Simulation summary

Within r2SCAN+U, Ca2Mn2ScO7 (P1) is found to have a calculated band gap of 0.78 eV. geikielite (magnesium metatitanate) was studied in HSEsol, where its calculated band gap equals 5.27 eV. When MgTiO3 (R-3) is measured, the band gap is 3.7 eV (geikielite). rock-salt NaBr (Fm-3m) (at 6 GPa) was studied in GGA-PBEsol, where its calculated band gap equals 4.68 eV. As measured, NaBr (rock-salt, Fm-3m) at ambient pressure has a band gap of 7.5 eV (approximate). Within HSE, manganese monosulfide (#194) is found to have a calculated band gap of 2.45 eV. Within r2SCAN+rVV10, Ra2PtUO6 (#87) is found to have a calculated band gap of 0.87 eV. caesium lead iodide (#63) was studied in HSE, where its calculated band gap equals 2.98 eV. Within r²SCAN, Cs3AgPt2Te4 (#71) is found to have a calculated band gap of 0.66 eV. Nb5Ga13 (#65) (-3% axial strain in the [001] direction) was studied in GGA-PBE, where its calculated band gap equals 0.00 eV. zinc-blende aluminium phosphide (#216) (under biaxial strain of +1.6% in the (110) plane) was studied in HSE06@PBE, where its calculated band gap equals 2.19 eV. As measured, unstrained AlP (F-43m) has a band gap of 2.5 eV. Within DFT-LDA, fluorite-type PtSn2 (+3% strain along the [111] axis, no transverse cell relaxation) is found to have a calculated band gap of 0.00 eV. Within HSE, HgAuSCl (#11) is found to have a calculated band gap of 2.40 eV. Within MS2, TiNbRu2 (P4/mmm) is found to have a calculated band gap of 0.00 eV. (PH3Cl2)(BrCl) (#8) was studied in r2SCAN+D3, where its calculated band gap equals 2.66 eV. Within WC, δ′-NbN (P63/mmc) (-1% biaxial strain in the (0001) plane) is found to have a calculated band gap of 0.00 eV. Experimentally, unstrained NbN (Fm-3m) has a band gap of 0 eV (a metal, no gap). YSeH (P-6m2) (+0.8% uniaxial strain along [11-20]) was studied in revPBE, where its calculated band gap equals 1.51 eV. Within HSE, Tl4TiO4 (#8) is found to have a calculated band gap of 1.32 eV.